formula; symmetry; case; experimental value; method; remark; result
TaPd; P4/nmm; -; -; PET-OMat-S (machine-learned potential); -; lowest optical phonon at the zone centre (negative if imaginary) 123.5 cm⁻¹
cubic perovskite strontium ferrate(IV); Pm-3m; (111) biaxial strain, ε = +2%; unstrained SrFeO3 (Pm-3m): saturation moment per atom = 0.7 μB (in a saturating field, 4 K, pulsed-field magnetization along [111]); HSE06; -; magnetic moment 0.80 μB/atom
C4H8CuN2O6; P21/c; -; -; r²SCAN+rVV10 shifted to the HSE06 gap; -; "refractive index at 589 nm (at 15° from a) 1.52; refractive index at 589 nm (along b) 1.54; refractive index at 589 nm (at 38° from c) 1.62"
RbCu2I3; Pnma; -; -; r²SCAN; -; magnetic moment 0.00 μB/atom
LuV0.25Rh0.75O3; Pnma; random mixed crystal; -; HSE06; -; calculated band gap 2.25 eV
W2Rh3Ir3; Amm2; -; -; r²SCAN; -; "absorption of a small sphere in water (400 to 700 nm) 5.7 μm²/μm³; absorption of a small sphere in water (700 to 1350 nm) 3.1 μm²/μm³"
NbCo2B4; Immm; -; -; r²SCAN; -; "elastic constant (C44) 212 GPa; elastic constant (C55) 206 GPa; elastic constant (C66) 211 GPa"
FrZnCmTe3; Cmcm; -; -; r²SCAN+rVV10; -; "electron density of states mass 0.77 m_e; effective density of conduction states at 300 K 1.7e+19 per cm³; distance to the next conduction band of its spin 0.05 eV; hole mass 0.59 m_e; hole density of states mass 1.1 m_e; effective density of valence states at 300 K 2.8e+19 per cm³"
LaZn2Al6; P4/mmm; -; -; r²SCAN; -; "field gradient Vzz (La) 4.68 ×10²¹ V/m²; field gradient's asymmetry (La) 0.00; quadrupole coupling size (La) 23.3 MHz; highest NQR line (La) 4.99 MHz; field gradient Vzz (Zn) -1.19 ×10²¹ V/m²; field gradient's asymmetry (Zn) 0.00"
ordered VI0.5Br2.5; P1; -; -; r²SCAN+U+rVV10 shifted to the HSE06 gap; -; "calculated onset above band gap 0.04 eV; direct absorption at 589 nm 0.00 per μm; efficiency of an ideal solar cell 0.5 μm thick by direct absorption 16.4 %"
hexagonal lanthanum oxysulphide; P-3m1; 300 K; -; r²SCAN; -; "median free path (heat carriers) 74 nm; median speed (heat carriers) 2.8 km/s; median lifetime (heat carriers) 25 ps"
film of WS2(0001) on SrZn2P2(0001); -; -; -; r²SCAN+rVV10 with HSE06 band edges; -; "valence offset (film less substrate) -0.601 eV; conduction offset (film less substrate) -0.542 eV"
CH5O3P; P21/c; -; -; r²SCAN+rVV10; -; "energy above hull 0.0 meV/atom; cohesive energy 4.24 eV/atom; density 1.73 g/cm³"
Sc3Pd2Au3; P-62m; -; -; r²SCAN; -; "field gradient Vzz (Sc) 1.86 ×10²¹ V/m²; field gradient's asymmetry (Sc) 0.00; quadrupole coupling size (Sc) 9.91 MHz; highest NQR line (Sc) 2.12 MHz; field gradient Vzz (Pd) 13.4 ×10²¹ V/m²; field gradient's asymmetry (Pd) 0.00"
FrLiWO4; I-4; -; -; r²SCAN+U; -; "field gradient Vzz (W) 0.086 ×10²¹ V/m²; field gradient's asymmetry (W) 0.00; field gradient Vzz (O) 1.10 ×10²¹ V/m²; field gradient's asymmetry (O) 0.14; quadrupole coupling size (O) 0.680 MHz; highest NQR line (O) 0.203 MHz"
Tl(0001) on Ta-ended TaN(0001) (tungsten carbide structure); -; -; -; r²SCAN+rVV10; -; "work of separation 2.34 J/m²; work of adhesion (at most twice the metal's surface energy) 0.94 J/m²; contact angle 0 degrees; spacing 2.55 Å"
KHfF5; Immm; -; -; r²SCAN; -; "electron mass (along a) 0.98 m_e; electron mass (along b) 42 m_e"
C10H10Cl2N2Pd; C2/m; -; -; r²SCAN+rVV10; doubtful; electron effective mass 2.15 m_e
La2Rh3AgSn4; P-4m2; -; -; r²SCAN; -; "nearest neighbours (Rh–Sn) 2.57 Å; nearest neighbours (Ag–Sn) 2.70 Å; nearest neighbours (La–Sn) 3.48 Å"
Cu2ZnI4; I-42m; -; Cu2ZnI4 (I-42m): band gap = 3.1 eV (film, optical absorption); GFN1-xTB (tight binding); -; calculated smallest direct gap 2.882 eV
Ca(OH)Cl (calcium hydroxide chloride); P63mc; O-on-Cl antisite defect (O(Cl)); -; r²SCAN with HSE06 band edges; -; "zero phonon line (electron capture at charge 0) 4.55 eV; relaxation energy (electron capture at charge 0) 1.72 eV; emission peak if radiative (electron capture at charge 0) 2.83 eV"
Ca5Mg6; C2/m; -; -; r²SCAN; -; "mean Bader basin volume (Ca) 19.0 Å³; mean Bader basin volume (Mg) 40.3 Å³"
RuP2O7; P-1; 300 K; -; r²SCAN; -; "lattice thermal conductivity 8.1 W/(m K); isotopically pure lattice thermal conductivity 8.2 W/(m K); lattice thermal conductivity in 100 nm grains 5.1 W/(m K); lattice thermal diffusivity 3.9 mm²/s; isochoric heat capacity 2.06 MJ/(m³ K); heat capacity weighted anharmonic linewidth percent of frequency 1.2"
SrLaPd2Ge4; Amm2; -; -; r²SCAN; -; "nearest neighbours (Pd–Ge) 2.46 Å; nearest neighbours (La–Ge) 3.30 Å; nearest neighbours (Sr–Ge) 3.33 Å"